Simulation summary

When Y4AgSe2S (P2/m) is calculated with DFT-r2SCAN, the shear modulus G is 35.3 GPa, the Young's modulus of elasticity is 91.7 GPa, the Poisson ratio (ν) is 0.30, the mass density is 5.68 g/cm^3, the bulk modulus is 76.4 GPa and the elastic anisotropy (universal index) is 1.8.
When Bi2AlSe2BrCl4 (P-1) is calculated with r2SCAN+rVV10, the formation energy is -1.2 eV atom⁻¹.
When LaTh4Se5 (C2/m) is calculated with r2SCAN+rVV10, the imaginary dielectric function ε2 (interband only) at 0.5 eV is 23, the imaginary dielectric function ε2 (interband only) at 0.75 eV is 52, the imaginary dielectric function ε2 (interband only) at 1 eV is 31, the imaginary dielectric function ε2 (interband only) at 1.25 eV is 15, the imaginary dielectric function ε2 (interband only) at 1.5 eV is 9.0 and the imaginary dielectric function ε2 (interband only) at 2 eV is 4.2.
We ran DFT-r2SCAN on MnFeSi (P-62m) and found that its dω/dP of the highest-frequency phonon is 3.4 cm-1/GPa, its Grueneisen coefficient of the highest-lying vibrational mode is 1.36, its smallest Gruneisen parameter of phonon modes at 50 cm-1 and above is 1.06 and its bulk modulus is 169 GPa.
When RuTaO5 (Cc) is calculated with DFT-r2SCAN, the magnetic moment is 0.0 μ_B/atom.
We ran DFT-HSE06 on Ca2Fe2O7 (Fd-3m) and found that its calculated VBM–CBM gap is 0.0 eV.
When Ca2MgAsP (Cmc21) (at T = 300 K) is calculated with DFT-r2SCAN, the lattice thermal conductivity (κl) along [100] is 4.7 W/mK, the κph ∥ b is 2.7 W/mK and the κ_lat (c axis) is 3.3 W/mK.
We ran DFT-HSE06 on Ba2ZnSbS5 (Cmc21) and found that its calculated VBM–CBM gap is 0.0 eV.
When ScMg2Bi (P4/mmm) is calculated with DFT-r2SCAN, the imaginary dielectric function ε2 (interband only) at 3 eV is 14 and the imaginary dielectric function ε2 (interband only) at 5 eV is 6.9.
When Pt9Si2Sb (P4/mmm) is calculated with DFT-r2SCAN, the Pt 5d PDOS at EF (states/eV/Pt atom) is 0.50, the Si 3p PDOS at EF (states/eV/Si atom) is 0.26, the Sb 5s PDOS at EF (states/eV/Sb atom) is 0.080 and the Sb 5p PDOS at EF (states/eV/Sb atom) is 0.56.
As measured, WF5 (C2/m) has a highest zone-centre phonon of 751 cm⁻¹ (powder, 295 K, ATR infrared spectroscopy). We ran r2SCAN+U+rVV10 on tungsten(V) fluoride (C2/c) (remark: without LO-TO splitting) and found that its maximum zone-center phonon frequency (no LO-TO splitting) is 731 cm^-1.
We ran vdW-DF3-opt2 on HfZrPtS6 (P3m1) and found that its mean atomic volume is 21 Å^3/atom.
When the hafnium–vacancy complex (Hf_In–V_In) in bixbyite indium sesquioxide is calculated with DFT-HSE06, the metastable (0/-) thermodynamic transition level above the valence band edge is 1.91 eV, the metastable (0/-) thermodynamic transition level below the conduction band edge is 0.69 eV, the metastable (-/2-) thermodynamic transition level above the valence band edge is 1.48 eV and the metastable (-/2-) thermodynamic transition level below the conduction band edge is 1.12 eV.
We ran r2SCAN with spin–orbit coupling on p-type carriers in Sr5Sn3 (I4/mcm) (remark: The undoped crystal's own electrons and holes change the coefficient by 10 μV/K or more up to 10²¹ per cm³ at 300 K, up to 10²¹ at 600 K and up to 10²¹ at 900 K, and the second set's often at heavier doping and lower temperature too. Those values, of which some even have their sign reversed, hang on the overlap, and on giving electrons and holes the same relaxation time. r2SCAN can close a real gap. HSE06 gives these bands no gap) and found that its thermoelectric power at 900 K and a carrier density of 1e+18 cm⁻³ is -66 uV/K, its thermoelectric power at 900 K and a carrier density of 1e+19 cm⁻³ is -66 uV/K and its thermoelectric power at 900 K and a carrier density of 1e+20 cm⁻³ is -59 uV/K.
We ran DFT-HSE06 on ZnInAsTe (R3m) and found that its calculated VBM–CBM gap is 0.9 eV.
When RuIrGaAl (Pmmm) is calculated with DFT-r2SCAN, the shortest Ir–Al bond length is 2.59 Å and the shortest Ru–Ga bond length is 2.59 Å.
We ran rVV10 on C6H4BBrO2 (C2/c) and found that its calculated VBM–CBM gap is 3.5 eV.
We ran DFT-r2SCAN on MgIrAuIn (P4mm) and found that its Fermi-level DOS including spin-orbit effects is 0.28 per eV per atom.
When negative charge carriers (e⁻) in CaIn2As2 (R-3m) is calculated with HSE06 with spin–orbit coupling, the thermoelectric power at 600 K and a carrier density of 1e+18 cm⁻³ is -317 uV/K, the thermoelectric power at 600 K and a carrier density of 1e+19 cm⁻³ is -196 uV/K and the thermoelectric power at 600 K and a carrier density of 1e+20 cm⁻³ is -113 uV/K.
When the (0001) surface of CoNi2Al4 (R-3m) (6.5 Å film) is calculated with vdW-DF-cx, the vacuum work function is 4.3 eV.
We ran r2SCAN+rVV10 on CuAs4S3Cl (Pbcm) and found that its calculated minimum direct band gap is 1.74 eV.
When TiCrRu5Ir (Amm2) is calculated with DFT-HSE06, the calculated VBM–CBM gap is 0.0 eV.
When p-type carriers in Al5P3S3 (Pmm2) is calculated with r2SCAN with spin–orbit coupling, the maximum S²σ/τ at room temperature is 12 ×10¹⁰ W/(m K² s), the maximum S²σ/τ at 600 K is 19 ×10¹⁰ W/(m K² s) and the maximum S²σ/τ at 900 K is 23 ×10¹⁰ W/(m K² s).
When SrAuZn2Sn (Imm2) is calculated with DFT-r2SCAN, the Fermi-level DOS including spin-orbit effects is 0.41 per eV per atom.